Simulation summary

We ran r²SCAN on double perovskite Sr<sub>2</sub>AlSbO<sub>6</sub> and found that its bulk modulus B is 177 GPa.
When Ba<sub>2</sub>AuO<sub>4</sub> (I4/mmm, no. 139) is calculated with GGA-PBEsol, the bulk modulus B is 110 GPa.
When La<sub>2</sub>Ir<sub>4</sub>SnAs<sub>3</sub> (P-4m2, no. 115) is calculated with r²SCAN, the bulk modulus B is 156 GPa.
When CaCoP<sub>4</sub>O<sub>12</sub> (C2/c, no. 15) is calculated with r²SCAN+U, the bulk modulus B is 53 GPa.
When ThBiSb (P4/nmm, no. 129) is calculated with r²SCAN+rVV10, the bulk modulus B is 75 GPa.
When NiSO<sub>4</sub>·H<sub>2</sub>O (C2/c, no. 15) is calculated with PBE+U, Reuss's bound, as under hydrostatic pressure, the bulk modulus B is 54 GPa. In experiments on it, the bulk modulus is 60 GPa (monoclinic kieserite type (alpha), high-pressure crystallography).
When C16 Zr<sub>2</sub>Ni is calculated with revPBE, the bulk modulus B is 114 GPa. In the lab, it shows a bulk modulus of 119 GPa (CuAl2 (C16) type, extrapolated to 0 K).
When NiPdZn<sub>5</sub> (P4/mmm, no. 123) is calculated with GGA-PBEsol, the bulk modulus B is 123 GPa.
We ran r²SCAN on ZnGaON (P3m1) and found that its bulk modulus B is 157 GPa.
We ran MACE-MPA-0 (machine-learned potential) on Bi<sub>5</sub>SbWO<sub>12</sub> (P1, no. 1) and found that its bulk modulus B is 67 GPa.
When Ga4B3Sb7 (R3m) is calculated with PET-OMAD-S (machine-learned potential), the bulk modulus B is 64 GPa.
When Na<sub>2</sub>Se<sub>2</sub>O<sub>7</sub> (P-1, no. 2) is calculated with r²SCAN, the bulk modulus B is 30 GPa.
When Rh3In2Se2 (R-3m) is calculated with r²SCAN, the bulk modulus B is 106 GPa.
We ran PET-MAD-S 1.6 (machine-learned potential) on NbW<sub>2</sub> (Fd-3m, no. 227) and found that its bulk modulus B is 228 GPa.
When Ni<sub>23</sub>B<sub>6</sub> (Fm-3m, no. 225) is calculated with r²SCAN, the bulk modulus B is 239 GPa.
We ran vdW-DF3-opt2 on Ti<sub>2</sub>GeC MAX phase and found that its bulk modulus B is 163 GPa. In the lab, it shows a bulk modulus of 211 GPa (298 K, compression).
We ran r²SCAN+rVV10 on Ba<sub>2</sub>CaP<sub>2</sub> (P2<sub>1</sub>/c, no. 14) and found that its bulk modulus B is 36 GPa.
When C7H4O2ClF (P-1) is calculated with r²SCAN+rVV10, the bulk modulus B is 16 GPa.
When Pt3IrS8 (R-3m) is calculated with r²SCAN+rVV10, the bulk modulus B is 57 GPa.
We ran r²SCAN+rVV10 on MgTe (P6422) and found that its bulk modulus B is 43 GPa.
When ScTiAu<sub>2</sub> (Pmm2, no. 25) (1 + 1 superlattice) is calculated with SevenNet-l3i5 (machine-learned potential), the bulk modulus B is 109 GPa.
When Ag<sub>6</sub>ZnGa<sub>8</sub> (R-3, no. 148) is calculated with r²SCAN, the bulk modulus B is 73 GPa.
We ran r²SCAN on ScNi<sub>3</sub>Ga<sub>2</sub> (P6/mmm, no. 191) and found that its bulk modulus B is 150 GPa.
We ran r²SCAN on AgAs3O8 (C2/m) and found that its bulk modulus B is 47 GPa.